As2 Mg2 Zn1 [Cmc2_1]
functional: DFT (PBE)
volume: 20.3 Å³ per atom

Ge1 Se2 [Pna2_1]
functional: r²SCAN+D4
volume: 27.0 Å³ per atom

Ag3 As1 Cl6 [P2_1]
functional: DFT (r2SCAN)
volume: 25.2 Å³ per atom

C2 Hf1 Ti1 [P4/mmm]
functional: DFT (r2SCAN)
volume: 11.4 Å³ per atom

Ac1 O4 Pa1 [C2/m]
functional: DFT (r2SCAN)
volume: 14.9 Å³ per atom

antifluorite Li2Se [Fm-3m], at 1.5 GPa
functional: PET-OMAD-S (machine-learned potential)
volume: 16.8 Å³ per atom
measured: Li2Se (Fm-3m) at ambient pressure: volume 18.05 Å³/atom (diffraction)

Fe3 Li1 O5 [P2_1]
functional: DFT (r2SCAN)
volume: 12.9 Å³ per atom

B6 Nb2 V1 [R-3m]
functional: DFT (PBEsol)
volume: 8.7 Å³ per atom

CaP2O6 [C2/m]
functional: DFT (r2SCAN)
volume: 15.1 Å³ per atom
measured: CaP2O6 (Cc): volume 13.07 Å³/atom (296 K, diffraction)

Cd2 Eu1 Rh2 [I4/mmm]
functional: DFT (r2SCAN)
volume: 21.2 Å³ per atom

Cs2PtI4Cl2 [I4/mmm]
functional: r²SCAN+rVV10
volume: 37.4 Å³ per atom

Cu1 In1 S2 [R-3m]
functional: DFT (PBEsol)
volume: 22.5 Å³ per atom
measured: Cu1 In1 S2 (I-42d): volume 21.20 Å³/atom (diffraction)